Computed values

Ba₃(BO₃)P (No. 194) by r2SCAN shifted to the HSE06 gap → calculated optical absorption onset relative to Eg 0.37 eV, energy at which direct absorption first reaches 10 per micrometre 3.06 eV, direct absorption coefficient at 589 nm 0.00 per μm, ideal PCE at 0.5 μm absorber thickness (direct transitions only) 8.9 %
monoclinic HfO₂ by r2SCANh → high-frequency dielectric constant ε∞ 4.34, minimum optical phonon frequency at q = 0 113 cm-1, highest zone-centre phonon wavenumber with the longitudinal-optical (LO) correction 814 cm-1 [measured: HfO2 (phase not stated): electronic permittivity 4 (from refractive index squared)]
L12 LaTl₃ (No. 221) by r2SCAN → unscreened plasma frequency 5.7 eV, rms electron speed at EF 0.80 ×10⁶ m/s, electronic density of states N(EF) for both spin directions 0.55 per eV per atom, electron-phonon coupling strength 0.61, λtr 0.61, phonon energy at 50% of the integrated transport EPC strength λtr 6.7 meV
zinc-blende Si₀.₅Ge₀.₅, phosphorus substituting for silicon next to gallium substituting for silicon, long-range-ordered alloy by HSE06 (remark: Ga_Si–P_Si(0) can rearrange into a lower defect; P_Si(+1) can rearrange into a lower defect) → pairing energy for Ga_Si′ + P_Si• -> (Ga_Si–P_Si)× (energy released on pairing) 0.30 eV
HgBe₅I₁₂ (No. 5) by r2SCAN → crystallographic density Dx 4.18 g/cm3, decomposition energy ΔEd (compound minus competing phases) 6 meV/atom, crystal binding energy relative to isolated atoms 2.53 eV per atom
tetragonal Cu₂CdGeSe₄ by HSE12s → calculated Eg^dir 1.188 eV [measured: band gap 1.2 eV (tetragonal stannite, single crystal, 300 K, optical absorption)]
PbTa on amorphous SiO2 by r2SCAN with HSE06 band edges (remark: a learned potential made the glass; doubtful) → p-type Schottky barrier 5.141 eV
glassy Si:H (58 at.% Si and 42 at.% H, 1.881 g/cm3) by r2SCAN+rVV10 (remark: a learned potential made the glass; this method failed its lab check; its conductivities tend to be low) → Allen-Feldman thermal conductivity at 100 K 0.291 W/m-K, Allen-Feldman thermal conductivity at 150 K 0.367 W/m-K, Allen-Feldman thermal conductivity at 200 K 0.415 W/m-K, Allen-Feldman thermal conductivity at 250 K 0.448 W/m-K, Allen-Feldman thermal conductivity at 400 K 0.498 W/m-K, Allen-Feldman thermal conductivity at 500 K 0.512 W/m-K